Computed values

DFT-PBE run on tetragonal Al₄P₃As [P4̄m2] finished: stiffness matrix element C13 = 58.03 GPa, stiffness matrix element C33 = 119.2 GPa, stiffness matrix element C44 = 58.06 GPa, Poisson's ratio (Hill) = 0.259, HV (empirical estimate) = 6.832 GPa, isotropic aggregate VP = 7.228 km s⁻¹
r2SCAN+SOC run on MoPdSi2 [P4/mmm] finished: stiffness matrix element C13 = 125.3 GPa, stiffness matrix element C33 = 310.3 GPa, stiffness matrix element C44 = 5.29 GPa, Poisson's ratio (Hill) = 0.437, isotropic aggregate VP = 5.348 km s⁻¹, transverse sound velocity vt of the polycrystalline aggregate = 1.784 km s⁻¹
DFT-PBEsol run on NiAs-type PtSn, at 4 GPa finished: stiffness matrix element C13 = 113.2 GPa, stiffness matrix element C33 = 338.1 GPa, stiffness matrix element C44 = 73.74 GPa, Poisson's ratio (Hill) = 0.367, isotropic aggregate VP = 4.181 km s⁻¹, transverse sound velocity vt of the polycrystalline aggregate = 1.914 km s⁻¹
DFT-PBEsol run on trigonal TiWN [P3m1] finished: stiffness matrix element C13 = 190.2 GPa, stiffness matrix element C33 = 470.2 GPa, stiffness matrix element C44 = 128.3 GPa, free-carrier plasma energy averaged over all directions = 5.439 eV, unscreened plasma energy in the basal plane = 5.297 eV, c-axis Drude plasma frequency = 5.713 eV
DFT-PBEsol run on trigonal YAlN₂ [P3m1], -2% biaxial strain in the (0001) plane finished: stiffness matrix element C13 = 115.6 GPa, stiffness matrix element C33 = 246.6 GPa, stiffness matrix element C44 = 19.25 GPa, strain energy = 6.426 meV per atom, ⟨σ∥⟩ (tension positive) = -3.745 GPa, Poisson's ratio (Hill) = 0.384
DFT-PBEsol run on trigonal HfZrCAs [P3m1] finished: stiffness matrix element C13 = 141.2 GPa, stiffness matrix element C33 = 227.2 GPa, stiffness matrix element C44 = 45.34 GPa, free-carrier plasma energy averaged over all directions = 3.587 eV, unscreened plasma energy in the basal plane = 3.999 eV, c-axis Drude plasma frequency = 2.574 eV
DFT-PBEsol run on hexagonal Nb₂AsP [P6̄m2] finished: stiffness matrix element C13 = 149.9 GPa, stiffness matrix element C33 = 384.8 GPa, stiffness matrix element C44 = 190.3 GPa, free-carrier plasma energy averaged over all directions = 2.058 eV, unscreened plasma energy in the basal plane = 1.687 eV, c-axis Drude plasma frequency = 2.648 eV
DFT-PBEsol run on Al2PAs [R-3m] finished: stiffness matrix element C13 = 70.97 GPa, stiffness matrix element C33 = 150.0 GPa, stiffness matrix element C44 = 57.97 GPa, free-carrier plasma energy averaged over all directions = 5.461 eV, unscreened plasma energy in the basal plane = 5.587 eV, c-axis Drude plasma frequency = 5.198 eV
DFT-PBEsol run on L10 PtZn [P4/mmm], at 5 GPa finished: stiffness matrix element C13 = 199.0 GPa, stiffness matrix element C33 = 268.3 GPa, stiffness matrix element C44 = 102.6 GPa, Poisson's ratio (Hill) = 0.342, isotropic aggregate VP = 4.624 km s⁻¹, transverse sound velocity vt of the polycrystalline aggregate = 2.267 km s⁻¹
DFT-PBEsol run on D022 titanium trialuminide [I4/mmm] finished: stiffness matrix element C13 = 48.44 GPa, stiffness matrix element C33 = 226.9 GPa, stiffness matrix element C44 = 98.00 GPa, Poisson's ratio (Hill) = 0.176, isotropic aggregate VP = 8.261 km s⁻¹, transverse sound velocity vt of the polycrystalline aggregate = 5.179 km s⁻¹ [experiment: C13 45.5 GPa (tetragonal, single crystal), C33 217.5 GPa (tetragonal, single crystal), C44 92 GPa (tetragonal, single crystal), Poisson's ratio 0.196 (ultrasonic pulse echo)]
DFT-r2SCAN run on α-MoB2 [P6/mmm], on the lattice of NbB2 finished: stiffness matrix element C13 = 189.3 GPa, stiffness matrix element C33 = 309.4 GPa, stiffness matrix element C44 = 119.1 GPa, free-carrier plasma energy averaged over all directions = 8.002 eV, unscreened plasma energy in the basal plane = 7.593 eV, c-axis Drude plasma frequency = 8.762 eV
DFT-PBEsol run on tetragonal TaNbC₂ [P4/mmm] finished: stiffness matrix element C13 = 150.7 GPa, stiffness matrix element C33 = 703.8 GPa, stiffness matrix element C44 = 170.7 GPa, free-carrier plasma energy averaged over all directions = 7.780 eV, unscreened plasma energy in the basal plane = 7.748 eV, c-axis Drude plasma frequency = 7.845 eV
DFT-PBEsol run on tetragonal TaMo₂ [I4/mmm], on the lattice of WMo2 finished: stiffness matrix element C13 = 198.0 GPa, stiffness matrix element C33 = 496.5 GPa, stiffness matrix element C44 = 115.3 GPa, Poisson's ratio (Hill) = 0.312, isotropic aggregate VP = 5.947 km s⁻¹, transverse sound velocity vt of the polycrystalline aggregate = 3.110 km s⁻¹
DFT-PBEsol run on SrSi2 [R-3m] finished: stiffness matrix element C13 = 23.05 GPa, stiffness matrix element C33 = 135.1 GPa, stiffness matrix element C44 = 41.92 GPa, free-carrier plasma energy averaged over all directions = 2.303 eV, c-axis Drude plasma frequency = 2.757 eV, direction-averaged ρλ = 42.05 10⁻¹⁶ Ω m²
vdW-DF2 run on tetragonal K₂CdCl₄ [I4/mmm] finished: stiffness matrix element C13 = 14.72 GPa, stiffness matrix element C33 = 41.39 GPa, stiffness matrix element C44 = 4.07 GPa, Poisson's ratio (Hill) = 0.353, isotropic aggregate VP = 3.604 km s⁻¹, transverse sound velocity vt of the polycrystalline aggregate = 1.719 km s⁻¹
DFT-PBEsol run on trigonal CaAl₂C₂ [P3̄m1] finished: stiffness matrix element C13 = 48.99 GPa, stiffness matrix element C33 = 244.6 GPa, stiffness matrix element C44 = 108.6 GPa, Poisson's ratio (Hill) = 0.165, isotropic aggregate VP = 9.579 km s⁻¹, transverse sound velocity vt of the polycrystalline aggregate = 6.069 km s⁻¹